Computed values

* rubidium metaborate (space group #227): GGA-PBEsol average volume per atom 11 Å^3/atom; vs measured: RbBO2 (R-3c): volume = 16.12 Å³/atom (293 K, diffraction)
* Fe3V2O8 (space group #12): r²SCAN average volume per atom 11 Å^3/atom